In experiments on SiO2 (P3221), the volume is 12.55 Å³/atom (diffraction). When SiO₂ (silicon dioxide) [R3̄] is calculated with DFT-r2SCAN, the V/N is 17.1 Å^3/atom.